Simulation summary

r²SCAN with HSE06 band edges run on Hf2Au on AlSb(001) (remark: this method failed its lab check) finished: electron Schottky barrier = 0.88 eV, hole Schottky barrier = 0.69 eV
r²SCANh run on triclinic SrLa2Mg3Sb2O12 (space group #1) finished: static dielectric constant = 20.2
r²SCAN+rVV10 run on monoclinic Cs2SrCd2Te4 (space group #12) finished: Bader volume averaged over Cs sites = 40.5 Å3, Bader volume averaged over Sr sites = 20.4 Å3, Bader volume averaged over Cd sites = 23.4 Å3, Bader volume averaged over Te sites = 50.0 Å3
r²SCAN+U+rVV10 run on monoclinic RbPbVBr6 (space group #5) finished: electron density-of-states effective mass = 9.3 mₑ, effective density of states in the conduction band at 300 K = 7.1e+20 cm^-3, energy of the next same-spin conduction band above the lowest conduction band = 1.20 eV, ΔE from CBM to opposite-spin CBM = 1.29 eV, effective mass (holes) = 2.8 mₑ, m_h* (DOS) = 2.6 mₑ
r²SCAN+rVV10 run on cubic Cs2TlRuCl6 (space group #225) finished: effective DOS N_v (T = 300 K) = 3.1e+20 cm^-3, spacing between the uppermost valence band and the next one of like spin = 0.02 eV, depth of the opposite-spin valence-band top below the VBM = 0.37 eV
r2SCAN run on a-N36Ti64 (remark: a learned potential made the glass) finished: density ρ = 4.817 g cm⁻³, average CN = 10.4, avg. bond length = 2.586 Å, ΔE_f = -1.22 eV atom⁻¹
HSE06 run on trigonal LiNbO3, W at the Nb position finished: (+1/0) charge transition level above the VBM = 4.17 eV, (+1/0) charge transition level below the CBM = 0.95 eV
r²SCAN+rVV10 run on (10-1)-oriented monoclinic Sr3Al2Bi4 surface (space group #15), AlBi-terminated, with Sr beneath, from the bulk band edges finished: surface ionization potential (IP) = 3.65 eV
r²SCAN+rVV10 run on B (10-11) (R-3m)/LiB3O5 (210) (Pna2_1) finished: work of separation W_sep = 1.68 J m-2, shortest distance across the interface = 1.42 Å, interface dipole Δ = 0.40 eV
r²SCAN+U run on monoclinic Y2VO5 (space group #15), neutral O monovacancy, 8f site at (0.19, 0.16, 0.67), O-rich conditions finished: net magnetic moment change Δμ = 2 Bohr magnetons
r²SCAN+rVV10 run on monoclinic Ba2LaYSe4 (space group #10) finished: Bader volume averaged over Ba sites = 28.1 Å3, Bader volume averaged over La sites = 23.3 Å3, Bader volume averaged over Y sites = 16.8 Å3, Bader volume averaged over Se sites = 36.1 Å3
r²SCAN+rVV10 run on Pb6S5Te (space group C2/m) finished: E_form = -0.67 eV atom⁻¹
r²SCAN+rVV10 run on I4/mmm Th2N2Te(103) on P-4m2 CdZnTe2(112) [zincblende (110)] finished: work of separation W_sep = 0.75 J m-2, shortest distance across the interface = 1.97 Å, interface dipole Δ = -1.14 eV
r2SCAN run on NbP2O7 (space group P21) finished: rigidity modulus = 31.7 GPa, Young's modulus of elasticity = 81.2 GPa, Poisson's ratio (μ) = 0.28, density ρ = 3.14 g cm⁻³, incompressibility K = 45.6 GPa, universal elastic anisotropy index = 6.3
PET-OMAD-S (machine-learned potential) run on tetragonal Ca2Ir4InGe3 (space group #115) finished: incompressibility = 134 GPa
r2SCAN run on rhombohedral CaLaON (space group #160) finished: absolute value of the nuclear quadrupole coupling constant of lanthanum = 16.7 MHz, highest NQR transition frequency for La = 3.58 MHz, electric field gradient (EFG) V_zz at oxygen nuclei = -0.81 ×10²¹ V/m², asymmetry parameter η of the O EFG tensor = 0.00, absolute value of the nuclear quadrupole coupling constant of oxygen = 0.502 MHz, highest NQR transition frequency for O = 0.151 MHz
r²SCAN+rVV10 run on tetragonal Cs2Rb2OI2 (space group #139) finished: valence-band separation E_v1 − E_v2 = 0.00 eV
HSE06 run on molybdite (MoO3), under biaxial strain of +1.6% in the (010) plane finished: calculated E_g = 3.51 eV; vs experiment: unstrained MoO3 (orthorhombic alpha-MoO3, Pnma): band gap = 3.2 eV
r²SCAN+rVV10 run on orthorhombic CuGeO3 (space group #51), neutral Cu monovacancy, μ_Cu at the Cu-rich limit finished: formation energy of the unrelaxed defect = 4.53 eV, net magnetic moment change Δμ = 1 Bohr magnetons
r2SCAN run on trigonal ordered In0.5Ga0.5As (space group #156), superlattice with a 3 + 3 repeat finished: density ρ = 5.420 g cm⁻³, mean nearest-neighbour distance = 2.523 Å, a = 4.150 Å, c lattice constant = 20.61 Å, mean interatomic distance between indium and its 4 nearest neighbouring atoms = 2.602 Å, mean interatomic distance between gallium and its 4 nearest neighbouring atoms = 2.507 Å
r²SCAN + spin-orbit coupling run on Ba2Cu2HfSe5 (space group C2/m) (remark: The undoped crystal's own electrons and holes change the coefficient by 10 μV/K or more up to 10¹⁸ per cm³ at 300 K, up to 10¹⁹ at 600 K and up to 10²⁰ at 900 K, and the second set's often at heavier doping and lower temperature too. Those values, of which some even have their sign reversed, hang on the gap, and on giving electrons and holes the same relaxation time. r2SCAN usually makes a gap too narrow. HSE06 gives these bands a gap of 0.67 eV) finished: Seebeck coefficient S (undoped, DOS scattering, 300 K) = -66 uV/K, Seebeck coefficient S (undoped, DOS scattering, 600 K) = -80 uV/K, Seebeck coefficient S (undoped, DOS scattering, 900 K) = -92 uV/K
r2SCAN run on tetragonal Hf2Co2Ag (space group #127) finished: cell volume per atom = 16.2 Å³ per atom
diffusion Monte Carlo on cohesion (with LDA's fixed nodes, against r²SCAN) run on cubic Cs2SiF6 (space group #225) finished: DMC correction to the cohesive energy = 0.02 eV atom⁻¹
r2SCAN run on Ca2Cu3In (space group Fmmm) finished: cell volume per atom = 21.6 Å³ per atom
r²SCAN+rVV10 run on orthorhombic BiCuTe2 (space group #62) finished: Bader volume averaged over Bi sites = 29.3 Å3, Bader volume averaged over Cu sites = 16.3 Å3, Bader volume averaged over Te sites = 36.6 Å3
r2SCAN run on monoclinic Bi2(SeO4)(TeO3)2 (space group #15) finished: Bader volume averaged over Bi sites = 18.4 Å3, Bader volume averaged over Te sites = 18.6 Å3, Bader volume averaged over Se sites = 8.4 Å3, Bader volume averaged over O sites = 15.1 Å3
r²SCAN+rVV10 run on C7H6FNO4 (space group C2/c) finished: minimum hydrogen–oxygen bond distance d_min = 1.03 Å, minimum hydrogen–nitrogen bond distance d_min = 1.06 Å, minimum carbon–hydrogen bond distance d_min = 1.08 Å, minimum carbon–oxygen bond distance d_min = 1.22 Å, distance between nearest carbon atoms = 1.38 Å, minimum hydrogen–fluorine bond distance d_min = 1.43 Å
r²SCAN + spin-orbit coupling run on rhombohedral Cu3NbSeS3 (space group #160) finished: intrinsic carrier concentration at 900 K = 8.3e+15 cm^-3
r²SCAN+rVV10 run on trigonal FrAg3S2 (space group #164) finished: electric field gradient (EFG) V_zz at francium nuclei = 17.0 ×10²¹ V/m², asymmetry parameter η of the Fr EFG tensor = 0.00, electric field gradient (EFG) V_zz at silver nuclei = -20.3 ×10²¹ V/m², asymmetry parameter η of the Ag EFG tensor = 0.08, electric field gradient (EFG) V_zz at sulfur nuclei = 4.09 ×10²¹ V/m², asymmetry parameter η of the S EFG tensor = 0.00
r2SCAN run on (10-10)-oriented trigonal LaInTeO6 surface (space group #149), In-terminated, with 2 O beneath, from the bulk band edges finished: surface ionization potential (IP) = 6.56 eV
r²SCAN+rVV10 run on a-Sn0.29Zn0.29In0.28Ge0.14O1.57 (remark: a learned potential made the glass) finished: k_min(300 K) in the Cahill-Pohl model = 0.89 W/m·K, high-temperature amorphous limit of thermal conductivity (Cahill–Pohl) = 0.98 W/m·K, longitudinal acoustic velocity = 4.75 km/s, transverse sound speed c_T = 2.44 km/s
rev-vdW-DF2 run on orthorhombic WMoIrPt (space group #47) (remark: doubtful: it includes the strain energy of another functional's geometry) finished: E_form = -0.29 eV atom⁻¹